DFT results

- orthorhombic Sr4AgAuN2 in No. 38: HSE06 calculated band gap 0.0 eV
- orthorhombic Mn4VPtC2 in No. 71: PBEsol density of states within about 0.2 eV of the Fermi level 1.002 states/eV per atom
- tetragonal LaPaN2Se in No. 107: HSE06 calculated least direct gap 2.54 eV, calculated band gap with spin-orbit coupling 2.37 eV, calculated least direct gap with spin-orbit coupling 2.37 eV
- ScInS3 in P21/m, holes: HSE06 + SOC Seebeck coefficient at 300 K (doping 1e+18 per cm³) 498 μV/K, Seebeck coefficient at 300 K (doping 1e+19 per cm³) 302 μV/K, Seebeck coefficient at 300 K (doping 1e+20 per cm³) 128 μV/K, Seebeck coefficient at 300 K (doping 1e+21 per cm³) 44 μV/K
- a-Si0.77Sr0.23Ox: r2SCAN+rVV10 (remark: a learned potential made the glass; the cells have voids; this method failed its lab check; its conductivities tend to be low) Allen-Feldman thermal conductivity at 300 K 0.723 W/(m K), thermal diffusivity at 300 K 0.406 mm²/s
- orthorhombic MoAgCu2 in No. 25: HSE06 lowest optical phonon at the zone centre (negative if imaginary) 38.96 cm⁻¹
- orthorhombic LaNi2SnN in No. 63: r2SCAN field gradient Vzz (La) 14.8 ×10²¹ V/m², field gradient's asymmetry (La) 0.34, quadrupole coupling size (La) 73.6 MHz, highest NQR line (La) 15.6 MHz, field gradient Vzz (Ni) 1.47 ×10²¹ V/m², field gradient's asymmetry (Ni) 0.79
- cubic MgTiIrIn in No. 216: r2SCAN energy of formation -0.5 eV/atom
- monoclinic Y2MgAg6 in No. 12: r2SCAN plasma frequency 4.12 eV, rms Fermi velocity 5.23 ×10⁵ m/s, resistivity times mean free path 16.6 ×10⁻¹⁶ Ω m², lowest plasma frequency 3.90 eV, highest plasma frequency 4.35 eV, resistivity times mean free path along best axis 14.9 ×10⁻¹⁶ Ω m²
- monoclinic C4H6CuO6 in No. 14: r2SCAN+rVV10 (remark: without LO-TO splitting) top optical phonon 3079 cm-1
- monoclinic C10H18O6 in No. 14: r2SCAN+rVV10 distance to the next valence band 0.00 eV
- tetragonal Mn2B in No. 140: SCAN lattice constant a 5.093 Å, lattice constant c 4.239 Å; vs experimental value: a = 5.148, c = 4.208 Å (CuAl2 type, X-ray diffraction)
- monoclinic MgV8O20 in No. 6: r2SCAN+U+rVV10 plasma frequency 0.34 eV, rms Fermi velocity 0.69 ×10⁵ m/s, resistivity times mean free path 335 ×10⁻¹⁶ Ω m², lowest plasma frequency 0.06 eV, highest plasma frequency 0.58 eV, resistivity times mean free path along best axis 122 ×10⁻¹⁶ Ω m²
- monoclinic Ag3In2(PO4)3 in No. 15: r2SCAN electron density of states mass 0.40 m_e, effective density of conduction states at 300 K 6.3e+18 per cm³, distance to the next conduction band 2.13 eV, hole mass 14 m_e, hole density of states mass 12 m_e, effective density of valence states at 300 K 1e+21 per cm³
- 1:2 ordered perovskite Ba3MgTa2O9, p-type transport: r2SCAN + SOC highest power factor over relaxation time (300 K) 34 ×10¹⁰ W/(m K² s), highest power factor over relaxation time (600 K) 51 ×10¹⁰ W/(m K² s), highest power factor over relaxation time (900 K) 58 ×10¹⁰ W/(m K² s)
- B2 ScAu: HSE06, corrected for spin-orbit coupling energy of formation -0.9 eV/atom; vs experimental value: formation enthalpy = -152 kJ/mol
- orthorhombic LaYInSn in No. 38: r2SCAN states at the Fermi level per eV per atom of its element (Sn 5p) 0.15
- 2H-InAs, n-type carriers: r2SCAN + SOC (remark: The undoped crystal's own electrons and holes change the coefficient by 10 μV/K or more up to 10¹⁸ per cm³ at 600 K and up to 10¹⁸ at 900 K, and the second set's often at heavier doping and lower temperature too. Those values hang on the gap, and on giving electrons and holes the same relaxation time. r2SCAN usually makes a gap too narrow. HSE06 gives these bands a gap of 0.36 eV) highest power factor over relaxation time (with a coefficient of at least 100 microvolt per K, 600 K) 1.4 ×10¹⁰ W/(m K² s), highest power factor over relaxation time (with a coefficient of at least 100 microvolt per K, 900 K) 3.0 ×10¹⁰ W/(m K² s)
- monoclinic CaLaO2(O2) in No. 8: r2SCAN effective density of valence states at 300 K 6.7e+19 per cm³, distance to the next valence band of its spin 0.43 eV, distance to the valence top of the other spin 0.32 eV
- film of tetragonal TiAlN2 (001) [rock salt (100)] on tetragonal Pd4S (110): r2SCAN+rVV10 work of separation 3.44 J/m², shortest distance across 2.14 Å, contact potential -3.19 eV
- monoclinic La2Mn2C3 in No. 12: r2SCAN quadrupole coupling size (Mn) 16.1 MHz, highest NQR line (Mn) 4.47 MHz
- PbPtS3 in Pnma: HSE06 calculated least direct gap 1.23 eV
- trigonal KYCu2P2 in No. 164: r2SCAN states at the Fermi level per eV per atom of its element (Y 4d) 0.47, states at the Fermi level per eV per atom of its element (Cu 3d) 0.051, states at the Fermi level per eV per atom of its element (P 3p) 0.12
- AlNbCl8 in Cmcm: r2SCAN+rVV10 field gradient Vzz (Al) 2.42 ×10²¹ V/m², field gradient's asymmetry (Al) 0.91, quadrupole coupling size (Al) 8.58 MHz, highest NQR line (Al) 2.30 MHz, field gradient Vzz (Nb) -10.1 ×10²¹ V/m², field gradient's asymmetry (Nb) 0.44